{"compound": "AgCuS6 (silver copper sulfide)", "space_group": "C2/m", "method": "r2SCAN+rVV10", "V/N [A^3/atom]": 20.9}
{"compound": "Mg2GeZnO4", "space_group": "Pmm2", "method": "MACE-MPA-0+D3(BJ) (machine-learned potential)", "V/N [A^3/atom]": 11.0}
{"compound": "FeCuSr2O3S", "space_group": "P4/nmm", "method": "PBEsol", "V/N [A^3/atom]": 14.3}
{"compound": "intermetallic Nb3CrFe8", "space_group": "R3m", "method": "r²SCAN", "V/N [A^3/atom]": 13.4}
{"compound": "BaSr3Au4Pb4", "space_group": "C2/m", "method": "r²SCAN", "V/N [A^3/atom]": 29.7}
{"compound": "ordered KLi2Sb0.5As0.5", "space_group": "Pmm2", "method": "r²SCAN", "V/N [A^3/atom]": 25.4}
{"compound": "Li9ZnFe10Se12S8", "space_group": "I-4", "method": "r2SCAN+U+rVV10", "V/N [A^3/atom]": 21.7}
{"compound": "AuBiO2 (gold bismuth oxide)", "space_group": "P21/m", "method": "MACE-MPA-0 (machine-learned potential)", "V/N [A^3/atom]": 18.2}
{"compound": "ordered Zr0.5Ti0.5Sb", "space_group": "P21", "method": "r2SCAN+SOC", "V/N [A^3/atom]": 21.3}
{"compound": "La3Sc2Si3O9N3", "space_group": "R-3c", "method": "HSE06", "V/N [A^3/atom]": 12.6}
{"compound": "intermetallic TaPt6Al", "space_group": "P4/mmm", "method": "r2SCAN-L", "V/N [A^3/atom]": 15.5}
{"compound": "Y3Sc2InN6 (yttrium scandium indium nitride)", "space_group": "C2/m", "method": "TM", "V/N [A^3/atom]": 13.3}
{"compound": "BaAgCdGe2 (barium silver cadmium germanide)", "space_group": "F222", "method": "PBEsol", "remark": "doubtful: it relaxed to a cell whose proportions differ from the given one's by over 8%", "V/N [A^3/atom]": 23.1}
{"compound": "Sn2ZrSe4Te2", "space_group": "P3m1", "system": "(0001) plane strained biaxially by -0.75%", "method": "HSE06+D3(BJ)", "V/N [A^3/atom]": 25.7}
{"compound": "LuScV2O8", "space_group": "I-4m2", "method": "WC", "V/N [A^3/atom]": 12.2}
{"compound": "HgAg2I4 (mercury silver iodide)", "space_group": "I-42m", "method": "r²SCAN", "V/N [A^3/atom]": 38.5, "lab value": "HgAg2I4 (I-4): volume = 36.01 Å³/atom (diffraction)"}